Computed values

Y4In2O in I4/mmm | r2SCAN | shear modulus 44 GPa | elastic modulus 110 GPa
V₂Mo in I4/mmm, no. 139 | r2SCAN | PDOS(EF) of vanadium 3d orbitals per eV per atom of V 1.20 | PDOS(EF) of molybdenum 4d orbitals per eV per atom of Mo 0.74
CaSn₂O₅ in P1̄, no. 2 | r2SCAN | B/G 2.63 | P-wave velocity VP 6.27 km s⁻¹ | transverse sound velocity 3.15 km s⁻¹ | average sound velocity 3.53 km s⁻¹ | Debye temperature (ΘD) 446 K | κL,min 1.3 W m⁻¹ K⁻¹
Y₆Mg₂₃Zn in Fm3̄m, no. 225 | r2SCAN | PDOS(EF) of yttrium 4d orbitals per eV per atom of Y 1.63 | PDOS(EF) of zinc 3d orbitals per eV per atom of Zn 0.019
Cu2GeSe3 in Cc | r2SCAN + spin-orbit coupling (remark: The undoped crystal's own electrons and holes change the coefficient by 10 μV/K or more up to 10¹⁹ per cm³ at 300 K, up to 10²⁰ at 600 K and up to 10²⁰ at 900 K, and the second set's often at heavier doping and lower temperature too. Those values, of which some even have their sign reversed, hang on the gap, and on giving electrons and holes the same relaxation time. r2SCAN usually makes a gap too narrow. HSE06 gives these bands a gap of 0.42 eV) | Seebeck coefficient at zero doping and T = 300 K -46 μV K⁻¹ | Seebeck coefficient at zero doping and T = 600 K -40 μV K⁻¹ | Seebeck coefficient at zero doping and T = 900 K -25 μV K⁻¹
Y₃Pt₁₂Ga in P4/mmm, no. 123 | r2SCAN | ωp 3.54 eV | RMS Fermi velocity 3.38 ×10⁵ m/s | ρλ 15.2 ×10⁻¹⁶ Ω m² | lowest plasma frequency ωp 2.39 eV | ħω_p (max) 3.99 eV | ρ0λ along the best axis 12.2 ×10⁻¹⁶ Ω m²
Ruddlesden–Popper Sr₃V₂O₇ | r2SCAN+U | volume 13 A^3/atom
hexagonal NbSe₂ (0001)/wurtzite-stannite Cu₂MgSiSe₄ (110) | r2SCAN+rVV10 (remark: this method failed a lab check: work of separation) | work of separation 0.321 J m⁻²
sulvanite-type Cu₃TaTe₄, Te self-interstitial | HSE06 | ε(+2/+1) − Ev 0.06 eV | Ec − ε(+2/+1) 1.66 eV | ε(+1/0) − Ev 0.54 eV | Ec − ε(+1/0) 1.18 eV | ε(0/−1) − Ev 1.69 eV | Ec − ε(0/−1) 0.02 eV
MgHfNi₂Bi₂ in I4̄2d, no. 122, for T = 300 K | r2SCAN | frequency ω at which the normalized cumulative κL reaches 50% 49 cm^-1 | frequency ω at which the normalized cumulative κL reaches 90% 94 cm^-1
LiMgGaO3 in Imm2 | r2SCAN | Γ-point frequency of the computational cell's topmost phonon branch 609.8 cm^-1
Y₂Ir₂Ga in Immm, no. 71 | r2SCAN | stiffness matrix element C44 19.7 GPa | stiffness matrix element C55 35.2 GPa | stiffness matrix element C66 63.0 GPa
C2/c Y2GeO5(10-1) on P21/m V2O5(001) | r2SCAN+rVV10 | work of separation 0.35 J m⁻² | shortest film–substrate distance 2.50 Å | interface dipole 0.00 eV
monoclinic ScAl₃N₄ (010) [wurtzite (11-20)] grown on cubic CdS (110) | r2SCAN+rVV10 with HSE06 band edges | valence band offset (ScAl₃N₄ relative to CdS) -0.417 eV | conduction band offset (ScAl₃N₄ relative to CdS) 2.51 eV
BaSrMgBi2 in Cmc21 | HSE06 + spin-orbit coupling | intrinsic carrier density at 300 K 8.9e+15 cm^-3 | intrinsic carrier density at 600 K 6.5e+17 cm^-3 | intrinsic carrier density at 900 K 3.8e+18 cm^-3
TlCeZnTe₃ in Cmcm, no. 63 | r2SCAN+rVV10 | distance between the nearest zinc and tellurium atoms 2.65 Å | distance between the nearest cerium and tellurium atoms 3.17 Å | distance between the nearest thallium and tellurium atoms 3.48 Å
FrHgCl₂ in I4mm, no. 107 | r2SCAN+rVV10 | valence-band separation Ev1 − Ev2 0.84 eV
Ti₃AuC in Pm3̄m, no. 221 | r2SCAN (remark: metallic, and in good metals electrons carry most of the heat) | carrier thermal conductivity at 300 K according to the Wiedemann–Franz law 26 W m⁻¹ K⁻¹ | B/G 1.51 | P-wave velocity VP 6.53 km s⁻¹ | transverse sound velocity 3.87 km s⁻¹ | average sound velocity 4.29 km s⁻¹ | Debye temperature (ΘD) 524 K | κL,min 1.3 W m⁻¹ K⁻¹
ScNb₄Fe₅ in P4/mmm, no. 123, +2.4% [100] uniaxial strain, lateral dimensions fixed | PBEsol | near-Fermi-level density of states (DOS, window half-width ≈ 0.2 eV) 0.839 states/eV per atom | spin polarization near EF 63.82 % | maximum spin magnetic moment on a single atom 1.192 Bohr magnetons | strain energy per atom 6.400 meV/atom | tension-positive uniaxial stress 6.752 GPa
Ra₂PaTiO₆ in Fm3̄m, no. 225 | r2SCAN | convex hull distance ΔE_hull 0.0 meV/atom | E_coh 6.50 eV/atom | density 8.78 g/cm3 | spin-orbit-corrected formation energy per atom -3.409 eV/atom
Sr2Pt in P-62m | r2SCAN | ρλ product along the least favorable axis 84.9 ×10⁻¹⁶ Ω m²
Pd₃Pt₂Sb₂ in C2/m, no. 12 | r2SCAN | absorption cross section per particle volume (C_abs/V) for a small sphere immersed in water, 400 to 700 nm 18 μm²/μm³ | absorption cross section per particle volume (C_abs/V) for a small sphere immersed in water, 700 to 1350 nm 5.3 μm²/μm³
Pt₃Ag in P4/mmm, no. 123 | r2SCAN | reflectivity for light of wavelength 450 nm 64 % | reflectivity for light of wavelength 550 nm 70 % | reflectivity for light of wavelength 633 nm 73 % | reflectivity for light of wavelength 650 nm 73 %
LiTeO3F in C2/m | rVV10 | lowest zone-centre optic mode frequency (negative when imaginary) 55.57 cm^-1
MgCN2 in R-3m, (10-14) surface, ending in N over MgC | r2SCAN | filled surface-state position with respect to the VB maximum 0.75 eV | half the trace of the surface stress tensor (tensile positive) -1.5 N/m
ZrSiC₂ in P6₃mc, no. 186 | PBEsol | B0 166 GPa
NbMn₃Rh₄ in P4/mmm, no. 123 | r2SCAN | λ at the reflectance dip 550 nm | R at the reflectance dip 54 %
WP₂O₇ in Pa3̄, no. 205 | r2SCAN+U | volume 14 A^3/atom [experimental value: volume = 12.56 Å³/atom (diffraction)]
LiAlSi2O6 in C2/c, Al on Li's site | r2SCAN with HSE06 band edges | ε(−2/−4) − Ev 7.05 eV | Ec − ε(−2/−4) 0.49 eV
YCuZnGe₂ in I4̄m2, no. 119 | r2SCAN | ε2^inter(0.5 eV) 65 | ε2^inter(0.75 eV) 24 | ε2^inter(1 eV) 20 | ε2^inter(1.25 eV) 20 | ε2^inter(1.5 eV) 18 | ε2^inter(2 eV) 18
LaAgO₃ in Pbcm, no. 57 | r2SCAN shifted to the HSE06 gap | calculated absorption edge offset above Eg 0.10 eV | direct-transition absorption onset at α = 10 × 10⁴ cm⁻¹ 3.14 eV | absorption coefficient at 589 nm from direct transitions 0.00 per μm | η_max of an ideal 0.5 μm thick solar cell (direct transitions only) 6.5 %
β-Al0.75In0.5Ga0.75O3/β-Al0.25Ga1.75O3 on β-Al0.75In0.5Ga0.75O3(001) | a dielectric-dependent hybrid + spin-orbit coupling (remark: this method failed a lab check: barrier for holes) | valence band offset (β-Al₀.₇₅In₀.₅Ga₀.₇₅O₃ relative to β-Al₀.₂₅Ga₁.₇₅O₃) -0.008 eV